Calculated properties

Ta6O13(TeO3)2 (P63/m), O vacancy, site 12i at 0.06 0.63 0.56 | r2SCAN+rVV10 with HSE06 band edges | zero-phonon line (ZPL) for hole capture at q = 0 2.35 eV | Franck–Condon shift for hole capture at charge 0 0.76 eV | average phonon energy for hole capture in charge state 0 66 meV | classical activation energy for non-radiative capture of a hole by the defect with charge 0 0.84 eV | peak emission energy E<sub>em</sub> for hole capture at charge 0 (if radiative) 1.59 eV | PL FWHM (300 K, hole capture, initial charge 0) 0.57 eV
C13H14N2O2 (P-1) | r2SCAN+rVV10 | cell volume per atom 9 Å³ per atom
ReCoGe (P-62m, No. 189), constrained to the MnCoGe lattice | PBEsol+DMFT | largest screened d-shell local moment in the paramagnetic phase 0.260 μB | largest instantaneous d-shell magnetic moment 1.401 μB | quasiparticle mass renormalization 1.276
LaAgOSe (P4/nmm) | DFT-r2SCAN | electron mass m* in the basal (ab) plane 0.31 m₀ | m<sub>e</sub>*[001] 0.37 m₀
La<sub>2</sub>Pd<sub>4</sub>AuSb<sub>3</sub> (P-4m2, No. 115) | DFT-r2SCAN | L* (CIELAB colour) 74 | color coordinate a* -3 | b* 7 | C* value in CIELAB color space 7
Tl2CdZnF6 (Fm-3m) | DFT-HSE06 | lowest optical phonon frequency at Γ (imaginary shown as negative) 41.31 cm^-1
Al<sub>3</sub>AsTe<sub>3</sub> (Cm, No. 8) | r2SCAN+rVV10 | second-order elastic constant C<sub>46</sub> 6.4 GPa
chalcopyrite AgGaSe<sub>2</sub> (I-42d, No. 122) | B3LYP | polycrystalline shear modulus G 19.7 GPa | tensile modulus (isotropic) 52.0 GPa | ν (polycrystalline) 0.317 | elastic modulus C<sub>11</sub> 66.8 GPa | elastic modulus C<sub>12</sub> 38.1 GPa | elastic modulus C<sub>13</sub> 39.2 GPa [lab value: C11 80.1 GPa (inelastic neutron scattering), C12 51.6 GPa (inelastic neutron scattering), C13 52.6 GPa (inelastic neutron scattering)]